We ran HSE06 hybrid DFT on FeRh2Ge in I4/mmm, No. 139 and found that its theoretical band gap is 0.00 eV. When K2NiH6 in Fm-3m is calculated with HSE06 hybrid DFT, the theoretical band gap is 4.63 eV. When K2Cr3Hf4Si3O24 in C2, No. 5 is calculated with HSE06 hybrid DFT, the theoretical band gap is 2.87 eV. We ran DD-r2SCANH on Cs2GeCl5I in I4mm, No. 107 and found that its theoretical band gap is 3.61 eV. We ran r2SCAN+U+rVV10 on BaSr2MnBr8 in P2/m, No. 10 and found that its theoretical band gap is 4.04 eV. We ran r2SCAN meta-GGA on V6CoRh in Pm-3, No. 200 and found that its theoretical band gap is 0.00 eV. When a (11-20)-oriented surface of TiV2C2 in R-3m, No. 166 (8.8 Å thick film) is calculated with r2SCAN meta-GGA, the theoretical band gap is 0.00 eV. We ran HSE06 hybrid DFT on zinc blende magnesium telluride and found that its theoretical band gap is 3.33 eV. Experiment gives it a band gap of 3.6 eV. When TiNbAl6 in Cmme, No. 67 (at 2 gigapascals) is calculated with DFT (PBEsol), the theoretical band gap is 0.00 eV. We ran r2SCAN+rVV10 on GaSnSe in R-3m, No. 166 and found that its theoretical band gap is 0.00 eV. We ran HSE06 hybrid DFT on BaCuScSe3 in Cmcm, No. 63 and found that its theoretical band gap is 1.43 eV. We ran HSE06 hybrid DFT on SrTiGe2O7 in C2, No. 5 and found that its theoretical band gap is 4.82 eV. When TlNiRhCl6 in P312 is calculated with r2SCAN+U+rVV10, the theoretical band gap is 1.95 eV. When BaYCuO3 in P21/c is calculated with r2SCAN meta-GGA, the theoretical band gap is 2.98 eV. When Sr2YCu2MnO7 in Ima2, No. 46 is calculated with r2SCAN+U, the theoretical band gap is 1.03 eV. When CsIF6 (cesium hexafluoroiodate(V)) in R-3, No. 148 ((10-10) plane strained biaxially by +2%) is calculated with HSE06 hybrid DFT, the theoretical band gap is 5.29 eV.